{"compound": "orthorhombic Mg(OH)F", "space_group": "No. 62", "method": "a hybrid's calculation of manganese's light (HSE06 ΔSCF on r²SCAN+U's structure, scaled to measurement)", "Eem(Mn²⁺) [eV]": 1.826}
{"compound": "powellite (CaMoO4)", "method": "a hybrid's calculation of manganese's light (HSE06 ΔSCF on r²SCAN+U's structure, scaled to measurement)", "Eem(Mn²⁺) [eV]": 2.263}
{"compound": "langasite-type Ca3Ga3NbSi2O14", "method": "a hybrid's calculation of manganese's light (HSE06 ΔSCF on r²SCAN+U's structure, scaled to measurement)", "Eem(Mn²⁺) [eV]": 2.087}
{"compound": "corundum-type Mg4Ta2O9", "space_group": "No. 165", "system": "ion: Mn2+", "method": "a hybrid's calculation of manganese's light (HSE06 ΔSCF on r²SCAN+U's structure, scaled to measurement)", "Eem(Mn²⁺) [eV]": 1.645}